[r2SCAN] TiFeSn (space group Pnma): E_hull = 66 meV per atom, cohesive energy per atom = 4.38 eV/atom, N(E_F) = 0.40 per eV per atom, bare Sommerfeld coefficient = 2.79 mJ/(mol K²), crystallographic density D_x = 7.35 g/cm³, E_form (SOC) = -0.179 eV/atom
[PBEsol+DMFT] NiSe2 (nickel diselenide) (space group Pbca), same cell size and shape as PdSe2: electronic specific-heat coefficient γ = 9.219 mJ/(mol K²) [expt.: unstrained NiSe2 (Pa-3): Sommerfeld coefficient 8.49 mJ/(mol K²) (by heat capacity)]
[r²SCAN+rVV10] Ba3In8Bi3 (space group Immm): E_hull = 70 meV per atom, cohesive energy per atom = 3.02 eV/atom, N(E_F) = 0.32 per eV per atom, bare Sommerfeld coefficient = 10.6 mJ/(mol K²), crystallographic density D_x = 7.45 g/cm³, E_form (SOC) = -0.492 eV/atom
[r²SCAN+rVV10] CuNi2Se3 (space group P21/m): E_hull = 129 meV per atom, cohesive energy per atom = 3.87 eV/atom, N(E_F) = 0.66 per eV per atom, bare Sommerfeld coefficient = 9.30 mJ/(mol K²), crystallographic density D_x = 6.52 g/cm³